Simulation summary

Within HSE06, gamma-phosphorus(V) nitride is found to have a calculated least direct gap of 4.82 eV.
Ca4P2O in I4/mmm was studied in HSE06, where its calculated least direct gap equals 2.29 eV.
K2ReH9 (potassium enneahydridorhenate) in P-62m was studied in HSEsol, where its calculated least direct gap equals 6.42 eV.
Within HSE06, Nd4N2Se3 in C2/c (remark: 4f levels left out) is found to have a calculated least direct gap of 2.17 eV.
Within HSE06, MoSe2 (molybdenum(IV) selenide) in P-6m2 is found to have a calculated least direct gap of 1.90 eV and a calculated band gap with spin-orbit coupling of 1.77 eV. Experiment gives MoSe2 (2H, P63/mmc) a smallest direct gap of 1.6 eV. Experiment gives MoSe2 (P-6m2) an optical gap of 1.54 eV (film, 1 layer, room-temperature photoluminescence).
Within HSE06, C10H8I2N2O2Pb in C2/c is found to have a calculated least direct gap of 3.09 eV, a calculated band gap with spin-orbit coupling of 2.88 eV and a calculated least direct gap with spin-orbit coupling of 2.88 eV.
K2NaLiO2 (potassium sodium lithium oxide) in Ibam was studied in HSE06, where its calculated least direct gap equals 4.35 eV and its calculated band gap with spin-orbit coupling equals 4.27 eV.
Within HSE06, Mg2TeO5 in C2/c is found to have a calculated least direct gap of 4.56 eV, a calculated band gap with spin-orbit coupling of 4.41 eV and a calculated least direct gap with spin-orbit coupling of 4.57 eV.
Within HSE06, Ba3Lu2MoO9 (barium lutetium molybdenum oxide) in P-3m1 is found to have a calculated least direct gap of 3.09 eV, a calculated band gap with spin-orbit coupling of 3.03 eV and a calculated least direct gap with spin-orbit coupling of 3.03 eV.
rock-salt SrTe in Fm-3m (on the r2SCAN+rVV10 structure) was studied in LC-ωPBE, where its calculated least direct gap equals 7.86 eV. When it is measured, the smallest direct gap is 3.6 eV (optical spectroscopy).
GaTlNa2Po4 in I-4 was studied in HSE06+D3, where its calculated least direct gap equals 0.70 eV, its density equals 6.72 g/cm³ and its energy above competing phases equals 155 meV/atom.
PaNF in R-3m was studied in r2SCAN, where its calculated least direct gap equals 0.55 eV and its calculated band gap with spin-orbit coupling equals 0.27 eV.
Within rev-vdW-DF2, LiBaAs (lithium barium arsenide) in P4/nmm is found to have a calculated least direct gap of 0.20 eV.
Within HSE06, Ga2Te3 (gallium sesquitelluride) in Imm2 is found to have a calculated least direct gap of 1.15 eV.
NaTlSrCl6 (sodium thallium strontium chloride) in P-31c was studied in HSE06, where its calculated least direct gap equals 3.58 eV, its calculated band gap with spin-orbit coupling equals 3.59 eV and its calculated least direct gap with spin-orbit coupling equals 3.59 eV.
Within HSE06, Rb3Ce2NpS6 (rubidium cerium neptunium sulfide) in C2/m is found to have a calculated least direct gap of 2.16 eV.